DFT results

r2SCAN+rVV10 gives amorphous Ge8Se61S31 (remark: a learned potential made the glass) a mass density ρ_m of 3.59 g/cm^3.

r2SCAN+U predicts that LaCrSeO₆ (P3̄1c) has a T_CW of -59 K.

r²SCAN gives FePd₆ (C2/m) a stiffness matrix element C11 of 271 GPa, a stiffness matrix element C12 of 161 GPa, a stiffness matrix element C13 of 124 GPa, a stiffness matrix element C22 of 226 GPa, a stiffness matrix element C23 of 167 GPa and a stiffness matrix element C33 of 267 GPa.

HSE predicts that β-Al₂TiO₅ (Cmcm) (+1.2% axial strain in the [010] direction) has a calculated E_g of 4.76 eV.

HSE gives NaGa₂PaCl₈ (P2/m) a calculated E_g of 1.85 eV.

r2SCAN+U predicts that CrV₂O₆ (P4₂/mnm) has a shear modulus of elasticity of 107 GPa, a Young's modulus E of 277 GPa, a negative ratio of transverse to axial strain of 0.29, a crystallographic density D_x of 4.72 g/cm^3, a bulk modulus (K) of 214 GPa and a universal anisotropy factor A_U of 2.5.

r²SCAN gives the (011) surface of Rb₂GeH₂ (P1̄) an electron work function of 2.10 eV.

r2SCAN shifted to the HSE06 gap gives Ca6Cu3N5 (P42mc) a calculated onset energy in excess of the band gap E_g of 0.34 eV, a direct optical absorption onset E_onset at 10 μm⁻¹ of 2.52 eV, an optical absorption coefficient for vertical transitions at a wavelength of 589 nm of 0.29 per μm and a theoretical maximum power conversion efficiency of a 0.5 μm thick solar cell from direct absorption of 15.8 %.

r2SCAN+rVV10 predicts that C₅H₁₁ClN₄O (P2₁) has an energy above hull (E_hull) of 266 meV/atom, a cohesive energy E_c of 4.18 eV/atom and a crystallographic density D_x of 1.54 g/cm^3.

MACE-MPA-0 (machine-learned potential) gives CrWPt₆ (P6̄m2) an elastic constant C44 of 67.20 GPa, a Poisson's ratio ν_H in the Hill approximation of 0.341, a polycrystalline longitudinal elastic wave velocity v_l of 4.430 km/s, a shear sound speed (polycrystalline) of 2.179 km/s and a Debye temperature Θ_D from the average sound velocity of 294.1 K.

r2SCAN+rVV10 predicts that non-crystalline aluminum zirconium oxide (Zr/(Al+Zr) = 0.21) (remark: a learned potential made the glass) has a mass density ρ_m of 3.81 g/cm^3.

r²SCAN gives La₆Mg₂₃Bi (Fm3̄m) a stiffness matrix element C11 of 61.5 GPa, a stiffness matrix element C12 of 28.3 GPa and a stiffness matrix element C44 of 28.7 GPa.

r2SCAN+rVV10 and r2SCAN predicts that Ba₄TiP₄ (P4̄3n) has a strongest IR peak position of 136 cm^-1, an intensity of the strongest IR band of 2233 km/mol, a total infrared intensity of 5557 km/mol and a maximum polar-mode LO frequency ω_LO of 395 cm^-1.

r²SCAN gives CaHf₂N₃ (P6₃/mmc) (remark: metallic, and in good metals electrons carry most of the heat) a B/G ratio of 1.40, a v_l of 6.42 km/s, a speed of sound (transverse waves) of 3.89 km/s, a mean acoustic wave velocity of 4.30 km/s, a θ_D of 551 K and an amorphous limit of the lattice thermal conductivity of 1.5 W m-1 K-1.

r²SCAN predicts that V6NiSb (Pm-3) has a magnon bandwidth W of 153 meV.

r²SCAN predicts that Cu₂ZnGeSeSTe₂ (Cm) (at the lattice parameters of Cu₂ZnSiSeSTe₂) has a mean nearest-neighbour distance of 2.365 Å and a mean distance between the germanium site and the 4 closest atoms of 2.473 Å.

PBE0 predicts that an oxygen-site vacancy paired with silicon incorporated on the gallium sublattice in InGaZnO₄ (P2/m) (ordered arrangement of the alloy atoms) has a binding energy ((Si_Ga–V_O)³⁺ formed from Si_Ga⁺ + V_O²⁺, positive = bound) of -0.23 eV and a binding energy ((Si_Ga–V_O)⁺ formed from Si_Ga⁺ + V_O⁰, positive = bound) of 0.32 eV.

B3PW91 predicts that MgPtO₃ (R3c) has a calculated E_g of 3.04 eV.

a thermal average over PBEsol's bands (fitted to HSE06's) predicts that Ge₂S₃ (Pnma) has a conductivity effective mass of holes from the HSE06 band structure of 0.734 mₑ.

r²SCAN gives NdTmS₃ (P2₁/m) a B/G ratio of 2.01, a v_l of 4.82 km/s, a speed of sound (transverse waves) of 2.64 km/s, a mean acoustic wave velocity of 2.94 km/s, a θ_D of 309 K and an amorphous limit of the lattice thermal conductivity of 0.70 W m-1 K-1.

r²SCAN predicts that Mn₂HfTeO₈ (Cmmm) (ferromagnetic) (remark: doubtful: it relaxed to a cell whose proportions differ from the given one's by over 8%) has a volume per atom of 11.5 A^3/atom.

HSE06 with spin–orbit coupling gives holes in CaPdTe (P6₃/mmc) a peak relaxation-time-normalized power factor at 300 K of 3.0 ×10¹⁰ W/(m K² s), a peak relaxation-time-normalized power factor at 600 K of 11 ×10¹⁰ W/(m K² s) and a peak relaxation-time-normalized power factor at 900 K of 22 ×10¹⁰ W/(m K² s).

r2SCAN+rVV10 predicts that PbS (P6₃mc) (calculated at 300 K) has a phonon thermal conductivity along the a axis of 1.5 W m-1 K-1, a b-direction phonon thermal conductivity k_ph of 1.5 W m-1 K-1 and a κ_L along c of 2.0 W m-1 K-1. As measured, PbS (Fm-3m) has a thermal conductivity of 2.9 W/(m K) (300 K) and a thermal conductivity of 2.3 W/(m K) (polycrystal, 295 K, laser flash).

r2SCAN+U gives CrZrSbO₆ (P4₂nm) (calculated at 300 K) a phonon frequency at 50% of cumulative κ_lat (grain size 100 nm) of 113 cm^-1 and a phonon frequency at 90% of cumulative κ_lat (grain size 100 nm) of 277 cm^-1.

r²SCAN gives Hf₃NiRu₂GaAl₂ (Amm2) a formation energy per atom of -0.68 eV/atom.

r2SCAN+rVV10 predicts that CsZnCrSe3 (P21/m) has a calculated min. direct gap of 1.31 eV.

r²SCAN predicts that Ag₅Au₄Al (P1̄) has a ħω_p of 7.06 eV, a √⟨v_F²⟩ of 11.1 ×10⁵ m/s, a bulk resistivity × electron mean free path of 11.4 ×10⁻¹⁶ Ω m², a lowest plasma frequency ω_p of 6.53 eV, a maximum Drude plasma frequency of 7.70 eV and a ρλ along the most favorable axis of 9.89 ×10⁻¹⁶ Ω m².

r²SCAN gives Au₅Si (P1) a compression modulus of 104 GPa.

r²SCAN predicts that TiPt9Al2 (P4/mmm) has an average QTAIM charge of Ti of 1.70 e, an average QTAIM charge of Pt of -0.66 e and an average QTAIM charge of Al of 2.14 e.

r²SCAN predicts that SrPd₉Ge₂ (I4₁/amd) has a product of resistivity and electron mean free path along the least favourable axis of 22.9 ×10⁻¹⁶ Ω m².

r2SCAN+rVV10 predicts that the (001) surface of Ge2SeS (P21/m) (ending in Ge over Se) has a work of cleavage of 30.7 meV/Å^2 and an isotropic surface stress f (tensile positive) of 0.0 N/m.

r²SCAN predicts that Ta2VB2 (P4/mbm) has a PDOS(E_F) of tantalum 5d orbitals per eV per atom of Ta of 0.24, a PDOS(E_F) of vanadium 3d orbitals per eV per atom of V of 0.69 and a PDOS(E_F) of boron 2p orbitals per eV per atom of B of 0.068.